1. FeSi [R-3m]: DFT (r2SCAN) mean linear thermal expansion coefficient at 300 K 8.351 10⁻⁶/K, mean Grüneisen parameter at 300 K 2.001, heat capacity at constant pressure at 300 K 42.14 J/(mol K), entropy at 298.15 K 36.92 J/(mol K) [lab value: FeSi (P213): linear thermal expansion coefficient = 13 10⁻⁶/K (298 K), heat capacity = 47.8 J/(mol K) (298.16 K), standard entropy = 11 cal/(mol K) (298 K)]
2. tetragonal PtIrTi2Ge2 [P-4m2]: PET-OMAD-S (machine-learned potential) mean linear thermal expansion coefficient at 300 K 7.689 10⁻⁶/K, mean Grüneisen parameter at 300 K 1.549, heat capacity at constant pressure at 300 K 141.66 J/(mol K), entropy at 298.15 K 194.88 J/(mol K)
3. zinc-blende gallium(III) antimonide (GaSb): DFT-PBEsol mean linear thermal expansion coefficient at 300 K 6.431 10⁻⁶/K, mean Grüneisen parameter at 300 K 0.725, heat capacity at constant pressure at 300 K 47.78 J/(mol K), entropy at 298.15 K 77.32 J/(mol K) [lab value: linear thermal expansion coefficient = 6.02 10⁻⁶/K (zincblende, 300 K), Grüneisen parameter = 0.75 (high-temperature value, thermal expansion), heat capacity = 11.6 cal/(mol K) (298 K, calorimetry), standard entropy = 77.36 J/(mol K) (298 K)]
4. monoclinic ordered GeTe0.5Se0.5 [Pm]: PET-OMAD-S (machine-learned potential) mean linear thermal expansion coefficient at 300 K 12.23 10⁻⁶/K, mean Grüneisen parameter at 300 K 0.904, heat capacity at constant pressure at 300 K 49.02 J/(mol K), entropy at 298.15 K 85.16 J/(mol K)
5. tetragonal palladous oxide (PdO): PET-OMAD-S (machine-learned potential) mean linear thermal expansion coefficient at 300 K 5.493 10⁻⁶/K, mean Grüneisen parameter at 300 K 0.982, heat capacity at constant pressure at 300 K 38.88 J/(mol K), entropy at 298.15 K 41.78 J/(mol K) [lab value: linear thermal expansion coefficient = 7.7 10⁻⁶/K (tetragonal, along c, 293 to 1023 K), heat capacity = 31.4 J/(mol K) (298 K), standard entropy = 39.3 J/(mol K) (298 K)]
6. rock-salt barium monotelluride (BaTe): DFT (r2SCAN) mean linear thermal expansion coefficient at 300 K 14.30 10⁻⁶/K, mean Grüneisen parameter at 300 K 1.422, heat capacity at constant pressure at 300 K 50.14 J/(mol K), entropy at 298.15 K 100.28 J/(mol K) [lab value: standard entropy = 99.6 J/(mol K) (298 K)]
7. cubic RhSi2 [Fm-3m]: DFT-PBEsol mean linear thermal expansion coefficient at 300 K 7.347 10⁻⁶/K, mean Grüneisen parameter at 300 K 1.573, heat capacity at constant pressure at 300 K 67.62 J/(mol K), entropy at 298.15 K 77.88 J/(mol K)
8. chalcopyrite copper aluminum selenide (CuAlSe2) [I-42d]: DFT-PBEsol mean linear thermal expansion coefficient at 300 K 6.565 10⁻⁶/K, mean Grüneisen parameter at 300 K 0.803, heat capacity at constant pressure at 300 K 92.20 J/(mol K), entropy at 298.15 K 134.20 J/(mol K)
9. chalcopyrite CdSiAs2 [I-42d]: DFT-PBEsol mean linear thermal expansion coefficient at 300 K 4.606 10⁻⁶/K, mean Grüneisen parameter at 300 K 0.584, heat capacity at constant pressure at 300 K 91.24 J/(mol K), entropy at 298.15 K 135.68 J/(mol K) [lab value: standard entropy = 150.8 J/(mol K)]
10. zinc-blende indium monobismuthide (InBi): DFT (r2SCAN) mean linear thermal expansion coefficient at 300 K 4.370 10⁻⁶/K, mean Grüneisen parameter at 300 K 0.451, heat capacity at constant pressure at 300 K 49.02 J/(mol K), entropy at 298.15 K 100.88 J/(mol K) [lab value: InBi (B10 tetragonal, P4/nmm): linear thermal expansion coefficient = -85 10⁻⁶/K (along c, 298 K), Grüneisen parameter = 0.6 (298 K, approximate value)]
11. Cu2PdSn [P4/mmm]: DFT-PBEsol mean linear thermal expansion coefficient at 300 K 16.31 10⁻⁶/K, mean Grüneisen parameter at 300 K 2.596, heat capacity at constant pressure at 300 K 101.08 J/(mol K), entropy at 298.15 K 156.68 J/(mol K)
12. B2 AlSc [Pm-3m]: DFT (r2SCAN) mean linear thermal expansion coefficient at 300 K 12.22 10⁻⁶/K, mean Grüneisen parameter at 300 K 1.525, heat capacity at constant pressure at 300 K 46.34 J/(mol K), entropy at 298.15 K 52.94 J/(mol K)
13. α-gallium sesquioxide (Ga2O3): DFT (r2SCAN) mean linear thermal expansion coefficient at 300 K 6.513 10⁻⁶/K, mean Grüneisen parameter at 300 K 1.452, heat capacity at constant pressure at 300 K 92.85 J/(mol K), entropy at 298.15 K 80.00 J/(mol K) [lab value: linear thermal expansion coefficient = 11 10⁻⁶/K (α (corundum), powder, along c); Ga2O3 (rhombic): heat capacity = 92.1 J/(mol K) (298 K); Ga2O3 (β, C2/m): standard entropy = 20.31 cal/(mol K) (298 K)]
14. tetragonal ordered ScSb0.5As0.5 [P4/mmm]: PET-OMAD-S (machine-learned potential) (remark: doubtful: differences from other cells or methods may come from unequal k-meshes, smearings or other settings) mean linear thermal expansion coefficient at 300 K 14.82 10⁻⁶/K, mean Grüneisen parameter at 300 K 1.913, heat capacity at constant pressure at 300 K 48.28 J/(mol K), entropy at 298.15 K 66.46 J/(mol K)
15. cubic magnesium silver antimonide (MgAgSb) [F-43m]: PET-OMAD-S (machine-learned potential) mean linear thermal expansion coefficient at 300 K 19.91 10⁻⁶/K, mean Grüneisen parameter at 300 K 2.088, heat capacity at constant pressure at 300 K 74.82 J/(mol K), entropy at 298.15 K 121.65 J/(mol K) [lab value: linear thermal expansion coefficient = 21 10⁻⁶/K (300 to 693 K, high-temperature powder X-ray diffraction)]
16. chalcopyrite CuInS2 [I-42d]: DFT-PBEsol mean linear thermal expansion coefficient at 300 K 6.744 10⁻⁶/K, mean Grüneisen parameter at 300 K 0.836, heat capacity at constant pressure at 300 K 91.88 J/(mol K), entropy at 298.15 K 132.48 J/(mol K)